Q: What does r2SCAN+rVV10 give for Rb3BiNp2Te6 (C2/m)?
A: The electron effective mass is 7.20 m_e.

Q: What does r²SCAN give for Cs<sub>2</sub>TlPaF<sub>8</sub> (I-4m2)?
A: The mean Bader charge (Cs) is 0.93 e, the mean Bader charge (Tl) is 0.91 e, the mean Bader charge (Pa) is 3.28 e and the mean Bader charge (F) is -0.76 e.

Q: What does r²SCAN give for Na3AlP2 (Ibam) (at 300 K)?
A: The frequency below which heat is carried in 100 nm grains (50%) is 88 cm-1 and the frequency below which heat is carried in 100 nm grains (90%) is 291 cm-1.

Task: estimate the r2SCAN+U result for BiMnO(PO<sub>4</sub>) (P-1) (T = 600 K).
Answer: frequency below which heat is carried in 100 nm grains (50%) 45 cm-1 and frequency below which heat is carried in 100 nm grains (90%) 292 cm-1

Task: estimate the r²SCAN result for TaNiRuRh (Pmmm).
Answer: wavelength (dip in reflectance) 720 nm and reflectance (dip in reflectance) 58 %

Q: What does AMSET without the carriers' screening of phonons (r2SCAN's bands fitted to HSE06's, with spin-orbit coupling) give for SrNb2O4 (Pbcm)?
A: The mobility of holes at 600 K by AMSET is 21 cm²/(V s), the peak power factor with holes at 600 K by AMSET is 4.3 μW/(cm K²), the Seebeck coefficient with 10¹⁹ holes per cm³ at 600 K by AMSET is 312 μV/K, the peak figure of merit with holes at 600 K for an assumed lattice is 0.22, the mobility of holes at 600 K by AMSET along the second-best axis is 23 cm²/(V s) and the rate at which polar phonons scatter holes in the pure crystal at 600 K is 117.3 per ps.

Q: What does r2SCAN+rVV10 give for TlCdSF (R-3m)?
A: The hole mass (in the ab plane) is 4.6 m_e and the hole mass (along c) is 0.54 m_e.

Task: estimate the r2SCAN shifted to the HSE06 gap result for La<sub>5</sub>O<sub>4</sub>(SeO<sub>3</sub>)<sub>2</sub>Br<sub>3</sub> (C2/m).
Answer: refractive index at long wavelengths 1.95, electronic permittivity 3.81, refractive index at 589 nm 1.99, birefringence at long wavelengths 0.087, birefringence at 589 nm 0.093 and Abbe number 34

Task: estimate the r2SCAN+rVV10 result for AgAlGeTe<sub>4</sub> (I-4).
Answer: electrons per atom (filled shells, Te 5s) 1.8, band centre from the valence band top (filled shells, Te 5s) -11.00 eV, electrons per atom (filled shells, Te 5p) 4.3 and band centre from the valence band top (filled shells, Te 5p) -2.48 eV

Q: What does r2SCAN+U give for Tl<sub>2</sub>CoF<sub>6</sub> (C2/m)?
A: The electrons per atom (filled shells, Tl 6s) is 1.4, the band centre from the Fermi level (filled shells, Tl 6s) is -3.27 eV, the electrons per atom (filled shells, Tl 6p) is 0.6, the band centre from the Fermi level (filled shells, Tl 6p) is -3.97 eV, the electrons per atom (filled shells, Co 3d) is 6.6 and the band centre from the Fermi level (filled shells, Co 3d) is -5.71 eV.

Q: What does r²SCAN give for ScTi<sub>2</sub>C<sub>2</sub>N(110) surface (I4/mmm)?
A: The work function is 4.08 eV.

Q: What does r²SCAN give for shandite-type Pd<sub>3</sub>Pb<sub>2</sub>Se<sub>2</sub>?
A: The interband ε2 (3 eV) is 16 and the interband ε2 (5 eV) is 7.4.

Q: What does r²SCAN give for LaRu<sub>2</sub>Ga<sub>3</sub> (P6/mmm)?
A: The magnetic moment is 0.00 μB/atom.

Q: What does r²SCAN give for ScMgIrPt (F-43m)?
A: The unscreened plasma energy of free electrons is 4.06 eV, the lowest plasmon is 12.07 eV, the plasmonic quality −ε1/ε2 at 633 nm is 0.89, the sunlight absorbed by an opaque piece is 31 %, the daylight through a 10 nm film is 37 % and the mean interband ε2 from 800 to 2500 nm is 58.

Q: What does r²SCAN give for MgPtBi (F-43m)?
A: The mean Bader charge (Mg) is 1.61 e, the mean Bader charge (Pt) is -1.75 e and the mean Bader charge (Bi) is 0.14 e.

Q: What does SevenNet-l3i5 (machine-learned potential) give for Mg<sub>6</sub>PtAg<sub>2</sub> (P-3m1)?
A: The volume is 19.2 Å³/atom.

Q: What does HSE06 + SOC give for holes in magnesium orthoborate (Pnnm)?
A: The Seebeck coefficient at 300 K (doping 1e+18 per cm³) is 752 μV/K, the Seebeck coefficient at 300 K (doping 1e+19 per cm³) is 554 μV/K, the Seebeck coefficient at 300 K (doping 1e+20 per cm³) is 359 μV/K and the Seebeck coefficient at 300 K (doping 1e+21 per cm³) is 179 μV/K.

Q: What does r2SCAN+rVV10 give for Ba<sub>8</sub>Pt<sub>3</sub>Ag (R-3m)?
A: The layer thickness between outermost nuclei is 3.33 Å, the layer strain when freed is 0.2 %, the layer spacing in the crystal is 7.33 Å and the shortest contact between layers is 4.68 Å.

Task: estimate the HSE06 result for MnPdO<sub>4</sub> (Cmmm).
Answer: calculated band gap 0.95 eV

Task: estimate the r2SCAN+rVV10 result for GaIrS3 (P21/m).
Answer: hole mass (at 14° from a) 1.0 m_e, hole mass (at 14° from the normal to the ab plane) 1.4 m_e and hole mass (along b) 1.6 m_e

Task: estimate the r²SCAN result for La6Cu5Ga (Cmmm).
Answer: plasma frequency 3.56 eV, rms Fermi velocity 4.10 ×10⁵ m/s, resistivity times mean free path 17.4 ×10⁻¹⁶ Ω m², lowest plasma frequency 3.47 eV, highest plasma frequency 3.61 eV and resistivity times mean free path along best axis 16.7 ×10⁻¹⁶ Ω m²

Q: What does HSE06 + SOC give for holes in NH4In(HPO3)2 (P63mc)?
A: The Seebeck coefficient at 600 K (doping 1e+18 per cm³) is 699 μV/K, the Seebeck coefficient at 600 K (doping 1e+19 per cm³) is 500 μV/K, the Seebeck coefficient at 600 K (doping 1e+20 per cm³) is 302 μV/K and the Seebeck coefficient at 600 K (doping 1e+21 per cm³) is 109 μV/K.

Task: estimate the r2SCAN+rVV10 result for a film of Pb(001) on NaTaO<sub>3</sub>(001) (remark: this method failed a lab check: a work of adhesion's change between two substrates).
Answer: work of separation 0.370 J/m², work of adhesion (at most twice the metal's surface energy) 0.374 J/m² and contact angle 101 degrees

When unstrained Ca2GeO4 (Pnma) is measured, the volume is 14.46 Å³/atom (295 K, diffraction).
Task: estimate the HSE06 result for K2NiF4-type calcium orthogermanate (I4/mmm) ((100) in-plane biaxial strain of -0.75%).
Answer: volume 11.6 Å³/atom